PBEsol+DMFT predicts that A15 Nb3In has an electronic heat capacity coefficient γ of 19.708 mJ/(mol K²).
PBEsol+DMFT predicts that RuPt intermetallic [P4/nmm] has an electronic heat capacity coefficient γ of 4.724 mJ/(mol K²).
PBEsol+DMFT predicts that W2TiSiC4 [P3m1] ((0001) plane strained biaxially by +1%) has an electronic heat capacity coefficient γ of 11.696 mJ/(mol K²).
PBEsol+DMFT predicts that Ta2TiSiC4 [P3m1] ((10-10) plane strained biaxially by -2%) has an electronic heat capacity coefficient γ of 9.904 mJ/(mol K²).
PBEsol+DMFT gives cobalt molybdenum arsenide (CoMoAs2) [P63/mmc] an electronic heat capacity coefficient γ of 6.380 mJ/(mol K²).
PBEsol+DMFT predicts that the (11-20) surface of vanadium palladium sulfide (VPdS2) [P-6m2] (film thickness 6.1 Å) has an electronic heat capacity coefficient γ of 9.184 mJ/(mol K²).
PBEsol+DMFT predicts that PtV2S6 [C2/m] (+1% uniaxial strain along [010]) has an electronic heat capacity coefficient γ of 5.265 mJ/(mol K²).
PBEsol+DMFT predicts that MgZrNi2 intermetallic [Fm-3m] has an electronic heat capacity coefficient γ of 7.584 mJ/(mol K²).
PBEsol+DMFT predicts that RuPtCoNi5 intermetallic [P4/mmm] has an electronic heat capacity coefficient γ of 62.376 mJ/(mol K²).
PBEsol+DMFT predicts that RuPt4 intermetallic [R-3m] has an electronic heat capacity coefficient γ of 19.730 mJ/(mol K²).
PBEsol+DMFT gives titanium rhodium phosphide (TiRhP) [P-62m] an electronic heat capacity coefficient γ of 3.378 mJ/(mol K²).
PBEsol+DMFT predicts that Zr6TiV3Ag2 [I4mm] has an electronic heat capacity coefficient γ of 64.36 mJ/(mol K²).
PBEsol+DMFT gives the (100) surface of LaFeSi3 [I4mm] (4.1 Å film) an electronic heat capacity coefficient γ of 39.730 mJ/(mol K²).
PBEsol+DMFT gives the (100) surface of VPt7 [I4/mmm] (3.9 Å film) an electronic heat capacity coefficient γ of 21.400 mJ/(mol K²).
PBEsol+DMFT predicts that Hf2CrMn3 intermetallic [R-3m] (+1.5% strain along the [1-100] axis, no transverse cell relaxation) has an electronic heat capacity coefficient γ of 57.450 mJ/(mol K²).
PBEsol+DMFT predicts that TiCo2Sn intermetallic [P4/mmm] ((001) plane strained biaxially by +0.5%) has an electronic heat capacity coefficient γ of 28.368 mJ/(mol K²).
PBEsol+DMFT predicts that AlPd3 [Pm-3m] has an electronic heat capacity coefficient γ of 6.020 mJ/(mol K²).
PBEsol+DMFT gives TaV2 [Cmmm] an electronic heat capacity coefficient γ of 15.075 mJ/(mol K²).
PBEsol+DMFT gives ZrNiBi intermetallic [Cmcm] an electronic heat capacity coefficient γ of 4.428 mJ/(mol K²).
PBEsol+DMFT predicts that RuPtAl2 intermetallic [P4/mmm] (P4/mmm atomic arrangement with 67% mixed pairs) has an electronic heat capacity coefficient γ of 1.492 mJ/(mol K²).
PBEsol+DMFT predicts that CoTeI [Pmmn] (1 GPa) has an electronic heat capacity coefficient γ of 3.783 mJ/(mol K²).
PBEsol+DMFT gives NbAgCo4 [F-43m] an electronic heat capacity coefficient γ of 45.498 mJ/(mol K²).
PBEsol+DMFT gives L12 SnNi3 [Pm-3m] an electronic heat capacity coefficient γ of 9.016 mJ/(mol K²). As measured, SnNi3 (P63/mmc) has a Sommerfeld coefficient of 9 mJ/(mol K²) (from the heat capacity, on a polycrystal).
PBEsol+DMFT gives SrNiAuCd intermetallic [R3m] an electronic heat capacity coefficient γ of 5.632 mJ/(mol K²).
PBEsol+DMFT gives CsCrSO6 [P312] (lattice parameters set to CsMoSO6 values) an electronic heat capacity coefficient γ of 45.387 mJ/(mol K²).
PBEsol+DMFT predicts that Ni3Cu2 intermetallic [R-3m] has an electronic heat capacity coefficient γ of 62.55 mJ/(mol K²).
PBEsol+DMFT predicts that TiRu2Sb [P4/mmm] has an electronic heat capacity coefficient γ of 5.596 mJ/(mol K²).
PBEsol+DMFT predicts that MoAg4 intermetallic [I4/mmm] has an electronic heat capacity coefficient γ of 6.965 mJ/(mol K²).
PBEsol+DMFT predicts that Ta3W2Mo intermetallic [P4/mmm] has an electronic heat capacity coefficient γ of 10.902 mJ/(mol K²).
PBEsol+DMFT gives Ru2Ni2GeSi [P4mm] an electronic heat capacity coefficient γ of 41.790 mJ/(mol K²).
PBEsol+DMFT predicts that calcium copper iron germanide (CaCuFeGe2) [I-4m2] (remark: not the ground state) has an electronic heat capacity coefficient γ of 31.175 mJ/(mol K²).
PBEsol+DMFT predicts that Nb3Co intermetallic [P4/mmm] has an electronic heat capacity coefficient γ of 18.908 mJ/(mol K²).